First-principles data

In the lab, CuAl2 (I4/mcm) shows a bulk modulus of 113.4 GPa (4.2 K, ultrasonic pulse-echo). According to r²SCAN+D4, C16 CuAl2 has a bulk modulus of 119 GPa. According to r2SCAN meta-GGA, LiTbSe2 (R-3m, no. 166) has an electron mass (in the ab plane) of 0.41 m_e and an electron mass (along c) of 0.53 m_e.